| crystal | symmetry | system | method | remark | result | observed |
|---|---|---|---|---|---|---|
| Al2 B4 Ca2 O11 | P-1, No. 2 | - | DFT (r2SCAN) | - | E_f -2.95 eV atom⁻¹ | - |
| Ga2 Sc1 Zn1 | P4/mmm, No. 123 | - | DFT (r2SCAN) | - | ρ_calc 6.29 g/cm^3; energy above the convex hull of competing phases 0 meV/atom; atomisation energy per atom 3.30 eV atom⁻¹; N(EF) 0.27 per eV per atom | - |
| Al1 Cu2 Li1 | Fm-3m, No. 225 | with the lattice vectors of LiAg₂Al | DFT (r2SCAN) | - | D(E) averaged from about 0.2 eV below to about 0.2 eV above EF 0.303 states/eV per atom; average electron speed at the Fermi level 10.92 10⁵ m/s | - |
| orthorhombic FeS₂ | - | under an applied pressure of 5 GPa | DFT (PBEsol) | - | unit cell dimension a 4.327 angstrom; b lattice parameter 5.294 angstrom; cell parameter along the c axis 3.317 angstrom; ρ_calc 5.243 g/cm^3; average nearest-neighbor distance ⟨dNN⟩ 2.175 angstrom; minimum first-shell coordination distance d_min of Fe 2.175 angstrom | FeS2 (Pnnm): a = 4.445, b = 5.425, c = 3.386 Å (diffraction, on the paper's own axes); FeS2 (marcasite, Pnnm) at ambient pressure: density = 4.87 g/cm³ (298 K) |
| β-K2SO4-type Cs₂ZnCl₄ | - | - | hybrid DFT (HSE06) | - | computed minimum direct band gap 6.11 eV | - |
| KAg(CO3)F | Pmc21 | - | DFT (r2SCAN) | - | net magnetization 0.00 Bohr magnetons per atom | - |
| Mo1 Se4 W1 | Pmm2, No. 25 | start: r²SCAN | GW (G0W0 from r²SCAN) | - | computed band gap Eg 1.58 eV | Mo0.5W0.5Se2 (monolayer, P63/mmc): optical gap = 1.57 eV (monolayer, 300 K, photoluminescence) |
| LiNbO3-type FeTiO₃ | - | - | DFT (r2SCAN) | - | ρ_calc 4.91 g/cm^3; energy above the convex hull of competing phases 47 meV/atom; atomisation energy per atom 6.10 eV atom⁻¹ | density = 4.9 g/cm³ (wangdaodeite (LiNbO3 type)) |
| Al2 Br1 Cl1 O2 | Pmm2, No. 25 | - | r²SCAN+rVV10 | - | shear modulus of elasticity 37 GPa; modulus of elasticity in tension 91 GPa | - |
| H3 O7 P1 U1 | P2₁/c, No. 14 | - | r²SCAN+rVV10 | - | ρ_calc 4.13 g/cm^3; energy above the convex hull of competing phases 6 meV/atom; atomisation energy per atom 5.24 eV atom⁻¹ | - |
| Ag2 Au1 Sn1 | Pmm2, No. 25 | - | PET-OMAD-S (machine-learned potential) | - | isotropic shear modulus μ (Hill approximation) 9.45 GPa; isotropic Young's modulus in the Voigt–Reuss–Hill (VRH) scheme 27.46 GPa | - |
| I2 Pm2 Tl1 | R-3m, No. 166 | - | DFT (r2SCAN) | - | flat-surface absorptance averaged over the solar spectrum 63 %; localized surface plasmon resonance quality factor −ε1/ε2 at 633 nm 0.00; reflectance at 633 nm 29 %; ΔR between polarizations at 633 nm 19 points; ratio of the two largest principal plasma energies (smaller/larger) 1 | - |
| Dy4 Ge4 In1 Ni2 | C2/m, No. 12 | - | DFT (r2SCAN) | - | mean atomic volume 19.6 Å³ per atom | volume = 19.69 Å³/atom (293 K, diffraction) |
| In1 S4 Ta2 | Cm, No. 8 | - | DFT (r2SCAN) | - | net magnetization 0.00 Bohr magnetons per atom | - |
| Hg1 Na1 | Fd-3m, No. 227 | - | DFT (r2SCAN) | - | flat-surface absorptance averaged over the solar spectrum 37 %; localized surface plasmon resonance quality factor −ε1/ε2 at 800 nm 1.33; reflectance at 800 nm 72 %; visible light transmittance of a film 10 nm thick 21 %; ΔR between polarizations at 800 nm 0 points; ratio of the two largest principal plasma energies (smaller/larger) 1 | - |
| ScNi2Pd2H4 | C2/m | - | DFT (r2SCAN) | - | ρ_calc 7.97 g/cm^3; atomisation energy per atom 3.74 eV atom⁻¹; N(EF) 0.16 per eV per atom | - |
| Fe2 O4 V1 | Cm, No. 8 | - | r²SCAN+U | the magnetic order is undecided | maximum on-site magnetic moment 3.71 μB; spontaneous magnetization 0.31 T; energy by which FM order is favored over the best competing order -75 meV per magnetic atom | Fe2 O4 V1 (spinel, Fd-3m): saturation moment per atom = 0.109 μB (4 K) |
| La7 Ni9 | Pm-3m, No. 221 | (1 1 0) facet, different surface termination, without spin polarization | DFT (r2SCAN) | perhaps lowered by a distortion | γ_surf 0.81 J/m² | - |
| Cd1 Ni1 Ti4 | P4/mmm, No. 123 | - | DFT (r2SCAN) | - | net magnetization 0.00 Bohr magnetons per atom | - |
| 2H-LiTaS₂ | P6₃/mmc, No. 194 | - | r²SCAN+rVV10 | - | mean atomic volume 15.5 Å³ per atom | - |
| Cu1 Mn5 Na4 O10 | C2/m, No. 12 | - | DFT (r2SCAN) | - | E_f -1.94 eV atom⁻¹ | - |
| Li2CdGeS4 | Pmn21 | - | DFT (r2SCAN) | - | ρ_calc 3.18 g/cm^3; energy above the convex hull of competing phases -11 meV/atom; atomisation energy per atom 3.49 eV atom⁻¹ | - |
| Ag1 Au3 | P-3m1, No. 164 | - | DFT (PBEsol) | - | ρ_calc 17.16 g/cm^3; average nearest-neighbor distance ⟨dNN⟩ 2.862 angstrom; unit cell dimension a 2.862 angstrom; cell parameter along the c axis 9.528 angstrom; average distance from the Au site to its 12 nearest neighbors 2.885 angstrom | - |
| Be3 Ca1 F8 | C2, No. 5 | - | hybrid DFT (HSE06) | - | computed band gap Eg 9.52 eV | - |
| Be1 Cl1 I1 | I2₁2₁2₁, No. 24 | temperature: 300, bands: hse06, carriers: holes, doping: 19 | strained cells' levels (r²SCAN, without spin-orbit coupling) | - | valence-band deformation potential 1.0 eV | - |
| Cu6 La2 Sr1 | P6/mmm, No. 191 | - | DFT (r2SCAN) | - | net magnetization 0.00 Bohr magnetons per atom | - |
| F4 I1 Rb1 | I4/mcm, No. 140 | - | r²SCAN+rVV10 | - | E_f -2.08 eV atom⁻¹ | - |
| GaScN2 | R3m | - | PET-OMAD-S (machine-learned potential) | - | average κL at room temperature 58.21 W/(m K); lattice thermal conductivity perpendicular to the c axis at room temperature 66.64 W/(m K); lattice thermal conductivity in the c direction at room temperature 41.35 W/(m K); directionally averaged lattice thermal conductivity at room temperature without isotope scattering 60.43 W/(m K) | - |
| Co1 Fe2 Ni1 | Pmmm, No. 47 | - | DFT (PBEsol) | - | E_f 0.01 eV atom⁻¹ | - |
| Nb3Cr3BP2 | P-62m | - | DFT (r2SCAN) | - | computed band gap Eg 0.00 eV | - |
| Cs2 F4 Zn1 | Pnma, No. 62 | - | DFT (r2SCAN) | - | ρ_calc 4.47 g/cm^3; energy above the convex hull of competing phases 32 meV/atom; atomisation energy per atom 3.71 eV atom⁻¹ | - |
| F6 K1 Sb1 Sr1 | P3, No. 143 | - | hybrid DFT (HSE06) | - | computed minimum direct band gap 6.43 eV | - |